Benchmark for Co2B (I4/mcm)

Lattice constant c
- calculated, PBE: 4.263 Å
- calculated, LAK: 4.305 Å
- calculated, B3LYP: 4.38 Å
- calculated, PBEsol: 4.185 Å
- calculated, revTPSS: 4.216 Å
- calculated, BLYP: 4.38 Å
- calculated, PBE+D3: 4.201 Å
- calculated, HSE06+D3: 4.064 Å
- calculated, AM05: 4.169 Å
- calculated, vdW-DF3-opt2: 4.23 Å
- calculated, HSEsol: 4.269 Å
- calculated, r²SCAN: 4.26 Å
- calculated, HSE06: 4.145 Å
- calculated, PBE0: 4.31 Å
- experiment: 4.21 Å (CuAl2 type (C16))
- experiment: 4.219 Å (Guinier powder XRD)
- experiment: 4.212 Å (tetragonal)
- experiment: 4.22 Å (tetragonal)

Heat capacity at 300 K
- calculated, r²SCAN: 63.6 J/(K mol Co2B)
- calculated, r2SCAN, quasi-harmonic to first order, at constant pressure, with the electrons' part, if any: 63.6 J/(K mol Co2B)
- experiment: 58.98 J/(mol K) (heat capacity, 298 K)

Lattice thermal conductivity at 300 K
- calculated, r²SCAN: 16 W/(m K)
- experiment: 14 W/(m K) (thermal conductivity)

Volume
- calculated, r²SCAN: 8.597 Å³/atom
- calculated, HSE06: 8.675 Å³/atom
- calculated, MACE-MPA-0 (machine-learned potential): 8.627 Å³/atom
- calculated, MS2: 8.59 Å³/atom
- calculated, LDA: 8.126 Å³/atom
- calculated, PBEsol: 8.377 Å³/atom
- calculated, PBE+D3: 8.45 Å³/atom
- calculated, CHGNet 0.3.0 (machine-learned potential): 8.716 Å³/atom
- calculated, PBE: 8.7 Å³/atom
- calculated, rVV10: 8.79 Å³/atom
- calculated, revPBE+D3: 8.36 Å³/atom
- calculated, HSE06+D3: 8.69 Å³/atom
- calculated, PBE0: 8.65 Å³/atom
- calculated, RPBE: 8.93 Å³/atom
- experiment: 8.85 Å³/atom (diffraction)

Lattice constant a
- calculated, LDA: 4.87 Å
- calculated, r2SCAN-L: 4.939 Å
- calculated, r²SCAN: 4.92 Å
- calculated, HSE06: 5.135 Å
- calculated, vdW-DF2: 5.021 Å
- calculated, PBE: 4.949 Å
- calculated, HSEsol: 4.873 Å
- calculated, RPBE: 4.986 Å
- calculated, PBEsol: 4.902 Å
- calculated, r2SCAN+D3: 4.903 Å
- calculated, B3LYP: 4.952 Å
- calculated, PBE0: 4.908 Å
- calculated, revPBE: 4.976 Å
- calculated, rev-vdW-DF2: 4.931 Å
- experiment: 5.006 Å (tetragonal)
- experiment: 5.016 Å (diffraction)
- experiment: 5.02 Å (tetragonal CuAl2-type)
- experiment: 5.01 Å (CuAl2 type (C16))

Resistivity at 300 K
- calculated, PBEsol: 15 μΩ cm
- calculated, phonons alone in PBEsol, with the spins held in order, at 300 K: 15.22 μΩ cm
- experiment: 33 μΩ cm (298 K)

Band gap
- calculated, revPBE: 0.00 eV
- calculated, WC: 0.00 eV
- calculated, MS2: 0.00 eV
- calculated, PBE: 0.00 eV
- calculated, LDA: 0.00 eV
- calculated, r²SCAN: 0.00 eV
- calculated, MS-PBEl: 0.00 eV
- calculated, LDA+SOC: 0.00 eV
- calculated, BLYP: 0.00 eV
- calculated, PBEsol: 0.00 eV
- calculated, SOGGA11: 0.00 eV
- calculated, HSE06: 0.00 eV
- calculated, revTPSS: 0.00 eV
- calculated, optB86b-vdW: 0.00 eV
- experiment: 0 eV (a metal, no gap)

Density
- calculated, r²SCAN: 8.289 g/cm³
- calculated, PBE: 8.19 g/cm³
- calculated, r2SCAN+rVV10: 8.34 g/cm³
- calculated, PBEsol: 8.503 g/cm³
- calculated, LDA: 8.765 g/cm³
- experiment: 8100 kg/m³, or 8.1 g/cm³
- experiment: 8.05 g/cm³ (tetragonal)
- experiment: 8.048 g/cm³ (X-ray)

Net moment
- calculated, PBEsol: 0.596 μB/atom
- calculated, PBE: 0.69 μB/atom
- calculated, LDA+SOC: 0.553 μB/atom
- calculated, HSE06+D3: 0.047 μB/atom
- calculated, r2SCAN+D4: 0.883 μB/atom
- calculated, WC: 0.635 μB/atom
- calculated, HSE06: 0.978 μB/atom
- calculated, LDA: 0.519 μB/atom
- calculated, RPBE: 0.75 μB/atom
- calculated, B3LYP: 0.96 μB/atom
- calculated, MS-B86bl: 0.835 μB/atom
- calculated, HISS: 1.048 μB/atom
- calculated, BLYP: 0.699 μB/atom
- calculated, r²SCAN: 0.89 μB/atom
- experiment: 0.5222 μB (saturation moment per atom, single crystal, easy-axis spontaneous magnetization from Arrott-Belov plots)
- experiment: 0.507 μB (saturation moment per atom, Al2Cu type, bulk magnetic measurements)